Task: estimate the r2SCAN+rVV10 with HSE06 band edges result for RbF (100) on a ZnIn2Te4 (100) substrate.
Answer: ΔEv (RbF relative to ZnIn2Te4) -2.19 eV and ΔEc (RbF relative to ZnIn2Te4) 4.11 eV

Task: estimate the PET-MAD-S 1.6 (machine-learned potential) result for Mg2Si (space group Fm-3m) (-2.4% uniaxial strain along [001]).
Answer: volume per atom 20.8 Å³/atom
When unstrained Mg2Si (Fm-3m) is measured, the volume is 21.34 Å³/atom (diffraction).

Q: What does HSE06 hybrid DFT give for ThSe2Cl2 (space group C2/m)?
A: The theoretical minimum vertical gap between the valence and conduction bands is 2.03 eV, the theoretical Eg^SOC is 1.88 eV and the theoretical direct band gap with SOC is 2.00 eV.

Q: What does r2SCAN shifted to the HSE06 gap give for Ag5Au3S4 (space group P1)?
A: The n∞ is 2.97, the ε∞ is 8.82, the refractive index at a wavelength of 589 nm is 3.62, the birefringence Δn at long wavelengths is 0.219, the 589 nm birefringence is 0.517 and the direct absorption edge (α = 1 μm⁻¹) is 1.83 eV.

Q: What does r2SCAN meta-GGA give for Na4Cr3UO14 (space group P-1)?
A: The single-crystal elastic constant C11 is 51.9 GPa, the single-crystal elastic constant C12 is 14.7 GPa, the single-crystal elastic constant C13 is 22.4 GPa, the single-crystal elastic constant C22 is 56.2 GPa, the single-crystal elastic constant C23 is 23.1 GPa and the single-crystal elastic constant C33 is 68.8 GPa.

Q: What does r2SCAN+U give for Li5MnBr8 (space group Cmmm)?
A: The hull distance is 25 meV/atom and the ρ_calc is 3.69 g/cm³.

Task: estimate the r2SCAN meta-GGA result for Na8UO6 (space group R-3).
Answer: ρ_calc 4.19 g/cm³, formation energy with respect to competing phases 117 meV/atom and atomization energy per atom 3.95 eV atom⁻¹

Task: estimate the DFT (PBEsol) result for MgHg2TeSSe (space group P21).
Answer: average Mg-site bond length (4 nearest neighbors) 2.598 Å

Task: estimate the r2SCAN and r2SCAN+rVV10 result for GaAlTe2 (space group P-6m2).
Answer: ε∞ 7.79, ionic dielectric constant 1.56, refractive index 2.79, birefringence 0.393, below-gap reflectance 0.223 and αe 20.4 Å³ per formula unit

Q: What does r2SCAN meta-GGA give for Zr2NiPdCu2Ga2 (space group P-4m2)?
A: The copper 3d occupation number per atom is 9.7, the normalized first moment of the occupied Cu 3d projected density of states about EF is -3.41 eV, the gallium 4s occupation number per atom is 1.2, the normalized first moment of the occupied Ga 4s projected density of states about EF is -7.17 eV, the gallium 4p occupation number per atom is 2.7 and the normalized first moment of the occupied Ga 4p projected density of states about EF is -3.13 eV.

Task: estimate the r2SCAN+rVV10 result for TlBiS2 (space group R-3m).
Answer: volume per atom 26.8 Å³/atom
In the lab, TlBiS2 (R-3m) shows a volume of 26.59 Å³/atom (295 K, diffraction).

Q: What does r2SCAN+rVV10 shifted to the HSE06 gap give for RbLi2Sb (space group Pmmn)?
A: The theoretical absorption onset energy minus bandgap is 0.54 eV, the direct absorption edge (α = 10 μm⁻¹) is 2.51 eV, the α_dir(589 nm) is 2.1 per μm and the ideal solar cell efficiency for a 0.5 μm thick absorber with direct absorption only is 19.8 %.